{"compound": "GeLiNd", "space_group": "P6̄2m", "method": "r2SCAN + SOC", "remark": "The undoped crystal's own electrons and holes change the coefficient by 10 μV/K or more up to 10²⁰ per cm³ at 300 K, up to 10²⁰ at 600 K and up to 10²¹ at 900 K, and the second set's often at heavier doping and lower temperature too. Those values, of which some even have their sign reversed, hang on the overlap, and on giving electrons and holes the same relaxation time. r2SCAN can close a real gap. In the DFT code and without spin-orbit coupling, HSE06 gives these bands no gap", "σa/τ (undoped, 300 K) [×10¹⁸ per Ω m s]": 2.1, "σa/τ (undoped, 600 K) [×10¹⁸ per Ω m s]": 4.1, "σa/τ (undoped, 900 K) [×10¹⁸ per Ω m s]": 6.1, "conductivity-to-relaxation-time ratio (undoped, c direction, 300 K) [×10¹⁸ per Ω m s]": 11, "conductivity-to-relaxation-time ratio (undoped, c direction, 600 K) [×10¹⁸ per Ω m s]": 23, "conductivity-to-relaxation-time ratio (undoped, c direction, 900 K) [×10¹⁸ per Ω m s]": 37}
{"compound": "InPd₂Zr", "space_group": "Fm3̄m", "method": "DFT-r2SCAN", "mean phonon frequency ⟨ω⟩ for Pd atoms [1/cm]": 89, "mean phonon frequency ⟨ω⟩ for Zr atoms [1/cm]": 149, "mean phonon frequency ⟨ω⟩ for In atoms [1/cm]": 125}
{"compound": "spinel zinc thiochromite", "space_group": "Fd3̄m", "method": "DFT-r2SCAN", "formation energy per atom [eV/atom]": -1.07}
{"compound": "defect chalcopyrite Al₂HgTe₄", "system": "(001) surface plane, top layer a half layer of Al, then 2 Te, from the bulk band edges", "method": "r2SCAN+rVV10", "VBM depth below vacuum [eV]": 6.16}
{"compound": "Cd₂GaNaS₄", "space_group": "I4̄2m", "method": "DFT-r2SCAN", "V/N [Å3/atom]": 24.2}
{"compound": "SnTe₅Y₆", "space_group": "C2/m", "method": "DFT-HSE06", "theoretical electronic band gap Eg with SOC included [eV]": 0.00}
{"compound": "ordered Ba₀.₇₅Sr₀.₂₅Al₂", "space_group": "R3m", "method": "DFT-r2SCAN", "C11 [GPa]": 93.0, "C12 [GPa]": 22.3, "C13 [GPa]": 22.1, "C33 [GPa]": 91.8, "C44 [GPa]": 34.1, "C14 [GPa]": -0.7}
{"compound": "Zn2SeS", "space_group": "P-4m2", "method": "DFT-r2SCAN", "energy above the ground-state hull [meV/atom]": 10, "E_coh [eV/atom]": 3.01, "calculated density [g/cm^3]": 4.76}
{"compound": "Ta2NiS5", "space_group": "Cmcm", "method": "HSE06+D3", "formation energy per atom [eV/atom]": -1.03}
{"compound": "Cu₃Ni", "space_group": "Cmmm", "method": "DFT-r2SCAN", "C11 [GPa]": 286, "C12 [GPa]": 161, "C13 [GPa]": 95.5, "C22 [GPa]": 220, "C23 [GPa]": 165, "C33 [GPa]": 279}
{"compound": "Pd₃V", "space_group": "Pm3̄m", "system": "Bi on the Pd site, substitution level 1/24", "method": "MACE-MPA-0 (machine-learned potential)", "substitution energy E_sub [eV]": 1.06}
{"compound": "AuRbSe", "space_group": "Cmcm", "method": "DFT-HSE06", "a [Å]": 6.911, "lattice parameter b [Å]": 8.425, "c-axis lattice parameter [Å]": 7.117, "calculated density [g/cm^3]": 5.793, "mean NN distance [Å]": 2.788, "shortest interatomic contact [Å]": 2.433, "lab value": "a = 6.782, b = 8.332, c = 6.744 Å (diffraction, on the paper's own axes)"}
{"compound": "InGaN2", "space_group": "Pmc21", "method": "DFT-HSE06", "theoretical Eg (direct) [eV]": 1.613, "lab value": "In0.5Ga0.5N (alloy, wurtzite, P63mc): band gap = 1.75 eV (film, 295 K, optical absorption)"}
{"compound": "TlBiTe2", "space_group": "R-3m", "method": "r2SCAN+rVV10", "magnetization M [Bohr magnetons per atom]": 0.00}
{"compound": "CuRh₂Ti₃", "space_group": "Cmmm", "method": "DFT-r2SCAN", "density of states at the Fermi energy [per eV per atom]": 0.72}
{"compound": "La2Co2Ga2N", "space_group": "C2/m", "method": "DFT-r2SCAN", "5d-projected local density of states at the Fermi level per eV per lanthanum atom": 0.28, "4f-projected local density of states at the Fermi level per eV per lanthanum atom": 0.061, "3d-projected local density of states at the Fermi level per eV per cobalt atom": 0.45, "4s-projected local density of states at the Fermi level per eV per gallium atom": 0.019, "4p-projected local density of states at the Fermi level per eV per gallium atom": 0.26, "2p-projected local density of states at the Fermi level per eV per nitrogen atom": 0.11}
{"compound": "Nb₃Ta₄V", "space_group": "P4/mmm", "method": "DFT-PBEsol", "bulk modulus K [GPa]": 197}
{"compound": "rutile (titanium(IV) oxide)", "method": "DFT-r2SCAN", "bulk modulus K [GPa]": 235, "lab value": "bulk modulus = 216 GPa (rutile)"}
{"compound": "NaPd₂S₃", "space_group": "P3̄m1", "method": "DFT-r2SCAN", "mh (∥ ab) [m0]": 2.2, "effective hole mass along the crystallographic c axis [m0]": 4.0}
{"compound": "monoclinic MnPS₃(001) on a hexagonal InGaO₃(0001) substrate", "method": "r2SCAN+rVV10", "work of interfacial separation [J/m^2]": 0.25, "closest atomic contact across the interface [Å]": 3.27, "interfacial dipole shift [eV]": -0.15}
{"compound": "NaZnVO4", "space_group": "I-4", "method": "DFT-r2SCAN", "energy offset between the first and second valence bands [eV]": 0.15}
{"compound": "AlCuGa", "space_group": "P4/nmm", "method": "MACE-MPA-0 (machine-learned potential)", "bulk modulus K [GPa]": 86}
{"compound": "Nb₂O₆V", "space_group": "P4₂/mnm", "system": "(001) surface plane, top layer a half layer of VO₂, then NbO₂, from the bulk band edges", "method": "DFT-HSE06", "conduction band minimum below the vacuum level [eV]": 3.16}
{"compound": "ordered Ta₀.₅Nb₀.₅Au₃Zn₂", "space_group": "P4/mmm", "system": "(1,1) superlattice", "method": "MACE-MPA-0 (machine-learned potential)", "GH [GPa]": 33.34, "modulus of elasticity (Hill average) [GPa]": 92.32, "elastic stiffness c11 [GPa]": 161.6, "elastic stiffness c12 [GPa]": 113.2, "elastic stiffness c13 [GPa]": 124.9, "elastic stiffness c33 [GPa]": 151.2}
{"compound": "CaPdN", "space_group": "P42/mmc", "method": "DFT-r2SCAN", "shear modulus [GPa]": 46.3, "modulus of elasticity [GPa]": 121, "Poisson ratio": 0.31, "calculated density [g/cm^3]": 5.34, "bulk modulus B [GPa]": 92.9, "universal elastic anisotropy index": 1.8}
{"compound": "digallium trisulfide", "space_group": "Cmc2₁", "system": "freestanding sheet, 1 ML", "method": "HSE06+BSE", "binding energy of the lowest Q = 0 exciton [eV]": 0.707, "E_opt (first bright exciton) [eV]": 2.305}
{"compound": "C8H7KO2Se", "space_group": "P21/c", "method": "r2SCAN+rVV10", "average K Bader charge [e]": 0.86, "average H Bader charge [e]": 0.06, "average C Bader charge [e]": 0.19, "average O Bader charge [e]": -1.21, "average Se Bader charge [e]": -0.37}
{"compound": "Ge3As2Se6", "space_group": "R-3m", "method": "r2SCAN+rVV10", "V/N [Å3/atom]": 22.4}
{"compound": "SSe₇Sn₃Ta", "space_group": "Pm", "system": "freestanding sheet, 1 ML", "method": "r2SCAN+D3(BJ)", "E_vac − EF [eV]": 5.38}
{"compound": "2H-zinc(II) sulfide", "system": "P = 4 GPa", "method": "DD-r2SCANH", "theoretical Eg (direct) [eV]": 4.140, "lab value": "ZnS (2H, P63mc) at ambient pressure: band gap = 3.91 eV (2 K, gap at Gamma)"}
{"compound": "Ca3Mg11", "space_group": "Immm", "method": "DFT-r2SCAN", "hyperbolic bandwidth [eV]": 0.00, "average interband contribution to Im(ε) in the 800–2500 nm range": 50}
{"compound": "GdCo2B2C", "space_group": "I4/mmm", "method": "DFT-r2SCAN", "C11 [GPa]": 299, "C12 [GPa]": 149, "C13 [GPa]": 119, "C33 [GPa]": 302, "C44 [GPa]": 64.6, "C66 [GPa]": 150}